According to DFT-r2SCAN, PtAsS (P213) has an energy above hull of 72 meV/atom, a cohesive energy of 4.28 eV/atom, a states at Fermi level of 0.54 per eV per atom, an unenhanced Sommerfeld coefficient of 3.78 mJ/(mol K²), a density of 9.35 g/cm³ and a formation energy with spin-orbit coupling of -0.432 eV/atom. According to DFT-r2SCAN, YSc2 (Cmcm) has an energy above hull of 40 meV/atom, a cohesive energy of 4.02 eV/atom, a states at Fermi level of 0.88 per eV per atom, an unenhanced Sommerfeld coefficient of 6.24 mJ/(mol K²) and a density of 3.56 g/cm³. According to DFT-r2SCAN, NiAuSn4 (P21/c) has an energy above hull of 89 meV/atom, a cohesive energy of 3.56 eV/atom, a states at Fermi level of 0.38 per eV per atom, an unenhanced Sommerfeld coefficient of 5.34 mJ/(mol K²), a density of 8.70 g/cm³ and a formation energy with spin-orbit coupling of -0.042 eV/atom. At the PBEsol+DMFT level, ZrWCrC (P-6m2) shows an electronic heat capacity coefficient γ of 12.056 mJ/(mol K²). At the DFT-r2SCAN level, Gd4Si3S12 (R3c) shows an isochoric heat capacity (50 K) of 110 J/(mol K), an isochoric heat capacity (100 K) of 236 J/(mol K), an isochoric heat capacity (200 K) of 363 J/(mol K), an isochoric heat capacity (298 K) of 412 J/(mol K), an isochoric heat capacity (600 K) of 456 J/(mol K) and an isochoric heat capacity (1000 K) of 467 J/(mol K). Measurements on CsClO4 (Pnma) find a heat capacity of 108.3 J/(mol K) (298.15 K, evaluated compilation). According to a learned potential, harmonic, at constant volume, on a structure that the potential relaxed and DFT didn't, cesium perchlorate (CsClO4) (P2/c) has a harmonic heat capacity at 298 K by a learned potential of 102.0 J/(mol K). At the DFT-r2SCAN level, Sr3Zn4Ga4 (Immm) shows an energy above hull of 29 meV/atom, a cohesive energy of 2.47 eV/atom, a states at Fermi level of 0.45 per eV per atom, an unenhanced Sommerfeld coefficient of 11.8 mJ/(mol K²) and a density of 5.31 g/cm³. According to DFT-r2SCAN, Ba2Cu (C2/m) has an energy above hull of 56 meV/atom, a cohesive energy of 2.63 eV/atom, a states at Fermi level of 0.93 per eV per atom, an unenhanced Sommerfeld coefficient of 6.57 mJ/(mol K²) and a density of 4.32 g/cm³. According to PBEsol+DMFT, HfCo2Si2 (I4/mmm) has an electronic heat capacity coefficient γ of 7.415 mJ/(mol K²). At the DFT-r2SCAN level, ScCuAu4Zn2 (R-3m) shows an energy above hull of 69 meV/atom, a cohesive energy of 3.45 eV/atom, a states at Fermi level of 0.32 per eV per atom, an unenhanced Sommerfeld coefficient of 5.92 mJ/(mol K²), a density of 13.13 g/cm³ and a formation energy with spin-orbit coupling of -0.389 eV/atom. According to PBEsol+DMFT, Pd3Cu3Sn2 (Pmmm) has an electronic heat capacity coefficient γ of 7.592 mJ/(mol K²). According to DFT-r2SCAN, Y3Pt2AuZn3 (P-62m) has an energy above hull of 7 meV/atom, a cohesive energy of 4.44 eV/atom, a states at Fermi level of 0.65 per eV per atom, an unenhanced Sommerfeld coefficient of 13.77 mJ/(mol K²), a density of 9.79 g/cm³ and a formation energy with spin-orbit coupling of -0.933 eV/atom. According to DFT-r2SCAN, Ir2NiGe (Fmmm) has an energy above hull of 87 meV/atom, a cohesive energy of 5.80 eV/atom, a states at Fermi level of 0.66 per eV per atom, an unenhanced Sommerfeld coefficient of 6.24 mJ/(mol K²), a density of 16.21 g/cm³ and a formation energy with spin-orbit coupling of -0.101 eV/atom. In the lab, NaBO2 (R-3c) shows a heat capacity of 65.94 J/(mol K) (298 K). According to DFT-r2SCAN, sodium metaborate (NaBO2) (R-3c) has an isochoric heat capacity (50 K) of 12.0 J/(mol K), an isochoric heat capacity (100 K) of 32.0 J/(mol K), an isochoric heat capacity (200 K) of 52.4 J/(mol K), an isochoric heat capacity (298 K) of 64.4 J/(mol K), an isochoric heat capacity (600 K) of 83.6 J/(mol K) and an isochoric heat capacity (1000 K) of 92.8 J/(mol K). At the DFT-r2SCAN level, full-Heusler Ni2MnSb shows an energy above hull of 109 meV/atom, a cohesive energy of 3.96 eV/atom, a states at Fermi level of 0.51 per eV per atom, an unenhanced Sommerfeld coefficient of 4.84 mJ/(mol K²), a density of 8.91 g/cm³ and a formation energy with spin-orbit coupling of -0.186 eV/atom. At the PBEsol+DMFT level, HfNbSe3Te (Pm) shows an electronic heat capacity coefficient γ of 8.460 mJ/(mol K²). At the DFT-r2SCAN level, TaMo3 (P4/mmm) shows a lowest optical phonon at the zone centre (negative if imaginary) of 128.6 cm⁻¹, a mean linear thermal expansion coefficient at 300 K of 4.905 10⁻⁶/K, a thermal expansion coefficient across the c axis at 300 K of 4.561 10⁻⁶/K, a thermal expansion coefficient along the c axis at 300 K of 5.594 10⁻⁶/K, a mean Grüneisen parameter at 300 K of 1.569 and a heat capacity at constant pressure at 300 K of 94.84 J/(mol K). According to PBEsol+DMFT, LiCa2RuO6 (I4/m) (uniaxially strained by +1.6% along [110]) has an electronic heat capacity coefficient γ of 21.33 mJ/(mol K²). According to DFT-r2SCAN, Au3AlBi (P-1) has an energy above hull of 100 meV/atom, a cohesive energy of 3.33 eV/atom, a states at Fermi level of 0.29 per eV per atom, an unenhanced Sommerfeld coefficient of 3.45 mJ/(mol K²), a density of 13.05 g/cm³ and a formation energy with spin-orbit coupling of -0.097 eV/atom. According to DFT-r2SCAN, dicalcium stannide (Ca2Sn) (Pnma) has an isochoric heat capacity (50 K) of 30.3 J/(mol K), an isochoric heat capacity (100 K) of 55.8 J/(mol K), an isochoric heat capacity (200 K) of 69.0 J/(mol K), an isochoric heat capacity (298 K) of 72.0 J/(mol K), an isochoric heat capacity (600 K) of 74.1 J/(mol K) and an isochoric heat capacity (1000 K) of 74.7 J/(mol K). According to DFT-r2SCAN, Bi2In4S9 (P-3c1) has an isochoric heat capacity (50 K) of 118 J/(mol K), an isochoric heat capacity (100 K) of 234 J/(mol K), an isochoric heat capacity (200 K) of 324 J/(mol K), an isochoric heat capacity (298 K) of 350 J/(mol K), an isochoric heat capacity (600 K) of 368 J/(mol K) and an isochoric heat capacity (1000 K) of 372 J/(mol K). According to DFT-r2SCAN, MoSb2 (C2/m) has an energy above hull of 6 meV/atom, a cohesive energy of 3.57 eV/atom, a states at Fermi level of 0.32 per eV per atom, an unenhanced Sommerfeld coefficient of 2.28 mJ/(mol K²), a density of 8.75 g/cm³ and a formation energy with spin-orbit coupling of 0.009 eV/atom. According to DFT-r2SCAN, Nb3Mn8Al (Cm) has an energy above hull of 28 meV/atom, a cohesive energy of 4.14 eV/atom, a states at Fermi level of 0.71 per eV per atom, an unenhanced Sommerfeld coefficient of 20.2 mJ/(mol K²) and a density of 7.22 g/cm³. Experiment gives PrNi5 (P6/mmm) a Sommerfeld coefficient of 40.02 mJ/(mol K²) (hexagonal) and a density of 8.55 g/cm³ (CaCu5 type, X-ray density from lattice constants). At the DFT-r2SCAN level, PrNi5 (P6/mmm) shows an energy above hull of 0.0 meV/atom, a states at Fermi level of 0.72 per eV per atom, an unenhanced Sommerfeld coefficient of 10.26 mJ/(mol K²), a density of 8.68 g/cm³ and a net moment without 4f moments of 1.85 μB per formula unit.